Computed values

According to DFT-r2SCAN, Na₅HCl₃F in #8 has an atomic volume of 18.6 Å3/atom.

According to r2SCAN+D3(BJ), LuHBrI in #164 (P-3m1 order with 10% unlike pairs) has an atomic volume of 23.2 Å3/atom.

At the MACE-MPA-0 (machine-learned potential) level, MoAu₅ in #189 (+1% biaxial strain in the (0001) plane) shows an atomic volume of 17.7 Å3/atom.

According to DFT-r2SCAN, lithium trivanadate in #11 has an atomic volume of 11.2 Å3/atom. In experiments on it, the volume is 11.48 Å³/atom (diffraction).

According to DFT-r2SCAN, Mn₃GeC in #140 has an atomic volume of 11.6 Å3/atom. Experimentally, Mn3GeC (I4/mcm) has a volume of 11.68 Å³/atom (diffraction).

At the DFT-r2SCAN level, HfNi₂Ru₄Zn in #38 (-1.5% biaxial strain in the (001) plane) shows an atomic volume of 13.5 Å3/atom.

At the DFT-r2SCAN level, KNaPbF6 in P-31c shows an atomic volume of 18.0 Å3/atom.

At the SevenNet-l3i5 (machine-learned potential) level, Ir₃Ni₃Cu in #8 shows an atomic volume of 12.7 Å3/atom.

According to DFT-PBEsol, ScHfRh₂ in #225 has an atomic volume of 16.6 Å3/atom.

According to DFT-PBEsol, Cd₄ZnGa in #123 (remark: doubtful: two programs disagree under PBEsol) has an atomic volume of 19.5 Å3/atom.

At the DFT-r2SCAN level, RhZn6 in Fm-3m shows an atomic volume of 14.9 Å3/atom.

According to vdW-DF-C09, SO2 in P212121 (at 4 GPa) has an atomic volume of 12.9 Å3/atom. Experimentally, SO2 (Aea2) at ambient pressure has a volume of 18.45 Å³/atom (143 K, diffraction).

According to DFT-r2SCAN, K₂NpTaO₆ in #225 has an atomic volume of 14.2 Å3/atom.

According to HSE12, Rh₂GaAs in #26 has an atomic volume of 15.0 Å3/atom.

According to DFT-r2SCAN, cadmium hydroxychloride in #164 has an atomic volume of 15.8 Å3/atom. When Cd(OH)Cl (P63mc) is measured, the volume is 14.87 Å³/atom (diffraction).

According to PET-MAD-S 1.6 (machine-learned potential), HfPdZn₄ in #123 has an atomic volume of 15.2 Å3/atom.

According to r2SCAN+U, YMnPaO₆ in #149 has an atomic volume of 12.8 Å3/atom.

At the RPBE level, Rh2TiSn in I4/mmm shows an atomic volume of 16.2 Å3/atom.

According to DFT-PBEsol, Sn₃Si₂GeN₈ in #8 has an atomic volume of 11.0 Å3/atom.

According to MACE-MPA-0 (machine-learned potential), IrRhZnGa in #216 (+1.5% biaxial strain in the (110) plane) has an atomic volume of 14.1 Å3/atom.

According to DFT-r2SCAN, MoSi2 in Pnma has an atomic volume of 14.1 Å3/atom. As measured, MoSi2 (I4/mmm) has a volume of 13.42 Å³/atom (diffraction).

At the DFT-PBEsol level, Sn₅Pb₃Si₂ in #44 (-4.5% biaxial strain in the (010) plane) shows an atomic volume of 31.9 Å3/atom.

According to r2SCAN+rVV10, Fr₃Te₂Se₂ in #2 has an atomic volume of 44.8 Å3/atom.

According to DFT-r2SCAN, Nb2Te3O11 in P21212 has an atomic volume of 15.5 Å3/atom. In the lab, it shows a volume of 15.03 Å³/atom (diffraction).